Ta4AlC3 (P63/mmc): theory against experiment

Heat capacity at 300 K
- calculated, r²SCAN: 157.6 J/(K mol Ta4AlC3)
- measured: 185 J/(mol K) (heat capacity, β, ceramic, 298 K)

Resistivity at 300 K
- calculated, r²SCAN: 50 μΩ cm
- calculated, the Boltzmann equation for a metal (on r2SCAN's electron-phonon coupling, with PBEsol's spin-orbit correction): 56.57 μΩ cm
- measured: 38.6 μΩ cm (β, ceramic)
- measured: 35.4 μΩ cm (α, 273 K)

Volume
- calculated, LAK: 12.92 Å³/atom
- calculated, optB88-vdW: 12.86 Å³/atom
- calculated, r2SCAN-L: 12.8 Å³/atom
- calculated, PBE: 12.92 Å³/atom
- calculated, PBEsol: 12.61 Å³/atom
- calculated, AM05: 12.5 Å³/atom
- calculated, HSE06: 12.62 Å³/atom
- calculated, vdW-DF2: 13.48 Å³/atom
- calculated, HSE06+D3: 12.22 Å³/atom
- calculated, PBE0: 12.62 Å³/atom
- calculated, MACE-MPA-0 (machine-learned potential): 12.66 Å³/atom
- calculated, OFR2: 12.7 Å³/atom
- calculated, LDA: 12.31 Å³/atom
- calculated, r²SCAN: 12.78 Å³/atom
- measured: 12.64 Å³/atom (293 K, diffraction)